compound & symmetry & case & functional & remark & result & expt. \\
\hline
TlNaF4 & I4_1/amd, #141 & - & r²SCAN+rVV10 & - & ρ 6.63 g/cc; E_coh per atom 3.59 eV per atom & - \\
Al2Ba2GeSi & Imm2, #44 & - & PBEsol with the coupling to phonons & - & electronic heat capacity coefficient γel 15.09 mJ/(mol K²) & - \\
CdSb7As & P3m1, #156 & - & r²SCAN+rVV10, for the best-conducting or the mean polarisation & - & energy of the lowest-lying plasmon mode for the most conducting or the mean polarization 15.77 eV & - \\
GaPtSc & Pnma, #62 & - & DFT (r2SCAN) & - & ρ 9.94 g/cc; energy relative to competing phases -82 meV/atom; E_coh per atom 5.33 eV per atom; DOS(EF) 0.43 per eV per atom & - \\
cubic SrCl2 & - & (001) plane strained biaxially by +1% & HSE06@PBE & - & calculated electronic band gap 6.6 eV & unstrained SrCl2 (Fm-3m): band gap 7.5 eV (Cl K and L2) \\
ZrLi2Rb2Te4 & C2/m, #12 & - & DFT (r2SCAN) & - & ρ 4.54 g/cc; energy relative to competing phases -4 meV/atom; E_coh per atom 3.38 eV per atom & - \\
NbCsPo3 & P6_3/mmc, #194 & - & r²SCAN+rVV10 & - & E_form -0.5 eV per atom & - \\
FeNaF3 & Cmcm, #63 & - & hybrid DFT (HSE06) & - & HSE06 band gap reduction on ferromagnetic spin alignment 0.25 eV; Eg (HSE06, FM) 3.52 eV & - \\
RbGe3NbO9 & P-6c2, #188 & gap: G0W0 & the Bethe-Salpeter equation (on r²SCAN's bands) & - & BSE-calculated electron–hole binding energy of the lowest-lying spin-singlet exciton 1.582 eV; splitting between the lowest singlet and the lowest bright exciton 0.000 meV; energy of the first non-dark singlet exciton relative to the lowest singlet 0.000 meV; total oscillator strength of the lowest bright exciton 0.25 per nm³; oscillator strength f of the lowest-energy bright exciton, maximized over light polarization 0.7 per nm³; ΔEST 327.8 meV & - \\
Li2KSb & Fm-3m, #225 & - & DFT (LDA) & - & CBM effective mass 0.49 mₑ & - \\
SnOs2Ge2 & Pbcn, #60 & - & hybrid DFT (HSE06) & - & calculated minimum direct energy gap 0.60 eV; bandgap calculated with spin–orbit coupling (SOC) 0.55 eV & - \\
sulvanite-type TaCu3Te4 & - & - & HSE06+D3 & - & magnetization M 0.0 μ_B/atom & - \\
rock-salt NaBr & - & at 0.5 gigapascals & DFT-PBEsol & without LO-TO splitting & highest optical phonon frequency at Γ 145 1/cm & NaBr (Fm-3m): highest zone-centre phonon 135 cm⁻¹ (film, far-infrared transmission) \\
InI & P6_3/mmc, #194 & - & HSE06+D3 & - & volume per atom 39 Å3/atom & InI (Cmcm): volume 37.20 Å³/atom (diffraction) \\
ordered Al0.25In0.75N & P-43m, #215 & - & vdW-DF & - & CBM effective mass 0.06 mₑ & - \\
ZnIr2Ru2 & P-3m1, #164 & - & DFT (r2SCAN) & - & B0 294 GPa & - \\
Ru2LuSi2 & I4/mmm, #139 & - & DFT (r2SCAN) & - & B0 171 GPa & - \\
Ge2WCrTe6 & R3, #146 & isolated sheet, 2-layer stack & PBE+D3(BJ) & doubtful & magnetization M 0.5 μ_B/atom & - \\
LuNdO2Br2 & P4/nmm, #129 & temperature: 300 & Boltzmann equation in r²SCAN+rVV10 & - & isotropic average of the lattice thermal conductivity tensor at 300 K (Boltzmann transport, r2SCAN meta-GGA) 3.77 W/m-K; mean relative phonon linewidth at 300 K (BTE, r2SCAN) 2.2 %; relative coherence contribution to the lattice thermal conductivity at 300 K (BTE, r2SCAN) 4 % & - \\
hcp Cd & P63/mmc & - & DFT-PBEsol & doubtful: the k-mesh, or the interpolation on it, may be too coarse & ab-plane electron-phonon resistivity at 300 K 8.380 μΩ-cm; c-axis ρe-ph at 300 K 7.830 μΩ-cm; electron-phonon interaction constant lambda 0.455; conduction-electron mean free path at 300 K 14.47 nm & resistivity 6.8 μΩ cm (hexagonal, single crystal, in the basal plane, 293 K), resistivity 7.73 μΩ cm (hexagonal, single crystal, along c, 273 K), electron–phonon coupling constant 0.38 (hcp) \\
AlTbGeTe & P3m1, #156 & - & DFT (r2SCAN) & - & ρ 6.03 g/cc; energy relative to competing phases 40 meV/atom & - \\
shandite-type Ni3Sn2S2 & R-3m & +1.2% uniaxial strain along [0001] & DFT-PBEsol & - & cell parameter a 5.402 Å; lattice parameter c 13.19 Å; ρ 7.140 g/cc; mean nearest-neighbour distance 2.319 Å; shortest Sn–neighbor distance in the first coordination shell 2.695 Å; maximum distance from Sn to its first-shell neighbors 2.889 Å & unstrained Ni3Sn2S2 (R-3m): a = 5.459, c = 13.169 Å (diffraction); unstrained Ni3Sn2S2 (rhombohedral, R-3m): density 6.97 g/cm³ (calculated from X-ray cell) \\
CaCsI3 & P6_3/mmc, #194 & - & r²SCAN+rVV10 & - & calculated electronic band gap 3.9 eV & - \\
Sn2Tl2Se3 & R-3m, #166 & - & DFT-PBE & - & volume per atom 31 Å3/atom & - \\